Crystal; Symmetry; System; observed; Method; Remark; Result
BGd₃O₃S₃; P1̄; -; -; r2SCAN meta-GGA; -; "B-site V_zz 2.73 ×10²¹ V/m²; (V_xx − V_yy)/V_zz at the B site 0.03; modulus of the boron nuclear quadrupole coupling e²Qq/h 2.68 MHz; highest pure quadrupole resonance frequency of boron 1.34 MHz"
Al₂As₃Ga; Cc; O(As) defect, 4a site at x = 0.37, y = 0.25, z = 0.63, growth conditions giving the lowest defect formation energy; -; r²SCAN with HSE06 band edges; further charges may be stable; "defect formation energy ΔH_D,q (q = +1, E_F = E_V) 1.69 eV; defect formation energy ΔH_D,q (q = 0, E_F = E_V) 2.90 eV; defect formation energy ΔH_D,q (q = -1, E_F = E_V) 4.07 eV"
BGaP₂; Cm; -; -; HSE06 hybrid DFT; -; calculated energy gap 1.31 eV
ordered Cd₀.₂₅Zn₀.₇₅Se; I4̄2m; -; Cd0.25Zn0.75Se (alloy, F-43m): band gap 2.46 eV (film, 15 K, photoluminescence); HSE06 hybrid DFT; -; calculated energy gap 2.06 eV
MnSiTi; Pnma; -; -; r2SCAN meta-GGA; -; "shear modulus G 99 GPa; E-modulus 238 GPa"
AgBiCaSr; F4̄3m; at T = 300 K; -; r²SCAN+rVV10; -; "lattice thermal conductivity 1.0 W/m·K; lattice thermal conductivity κ_l in the absence of isotopic disorder 1.0 W/m·K; phonon thermal conductivity κ_ph in grains of size 100 nm 0.78 W/m·K; lattice contribution to the thermal diffusivity 0.74 mm²/s; isochoric volumetric heat capacity 1.38 MJ/(m³ K); heat-capacity-weighted mean anharmonic linewidth relative to frequency (%) 5.3"
C₁₇H₁₃CuN₃O₆; C2; -; -; r²SCAN+rVV10; -; magnetic moment per atom 0.03 μB per atom
Mg2Ni2Ge3; C2/m; -; -; r2SCAN meta-GGA; -; "spectral width of the indefinite-permittivity range 0.00 eV; average interband contribution to Im(ε) in the 800–2500 nm range 35"
alpha-alumina; R3̄c; La(Al)-Hf(Al) pair; -; PBE0; "some electrons of Hf_Al–La_Al(-2) may be the host's own; the host may rearrange around Hf_Al–La_Al(-2); some electrons of Hf_Al(-2) may be the host's own"; pairing energy for Hf(Al)[−2] + La(Al)[0] ⇌ (Hf(Al)–La(Al))[−2] (energy cost of separating the pair) 0.77 eV
FeNi₆Pt₁₂; R3̄; -; -; r2SCAN meta-GGA; -; "abs(m_spin) on Fe (SOC) 3.41 μB; abs(m_spin) on Ni (SOC) 0.97 μB; abs(m_spin) on Pt (SOC) 0.28 μB; total spin moment (SOC included) 11.93 μB per formula unit"
ScSn; I4₁/amd; -; -; r2SCAN meta-GGA; -; "optical reflectivity R at 450 nm 55 %; optical reflectivity R at 550 nm 52 %; optical reflectivity R at 633 nm 53 %; optical reflectivity R at 650 nm 53 %"
Cd₂PbS₂Se; Cmc2₁; -; -; DFT (PBEsol); -; lowest ω_opt(Γ) (< 0 if imaginary) 34.86 cm^-1
AuMg₂Y; F4̄3m; Sc(Y) defect, 1 out of 8; -; r2SCAN meta-GGA; doubtful: the k-mesh, or the interpolation on it, may be too coarse; density of states within about 0.4 eV of the Fermi energy 0.458 states/eV per atom
Na₂P₃Si₃; C2/m; -; -; r2SCAN meta-GGA; -; "b-axis electron effective mass 0.44 m_0; effective mass of electrons at an angle of 10° to [101] 2.0 m_0; effective mass of electrons at an angle of 15° to [101̄] 3.8 m_0"
Ni₄Pt₃; I4/mmm; -; -; r2SCAN meta-GGA; metallic, and in good metals electrons carry most of the heat; "ratio of bulk to shear moduli (K/G) 2.47; longitudinal sound velocity v_L 4.86 km s⁻¹; shear wave velocity 2.49 km s⁻¹; average sound velocity 2.79 km s⁻¹; characteristic Debye temperature Θ 356 K; minimum phonon thermal conductivity 1.0 W/m·K"
FePd₂; Immm; -; -; r2SCAN meta-GGA; -; "Fe magnetic moment 3.43 μB; Pd magnetic moment 0.29 μB"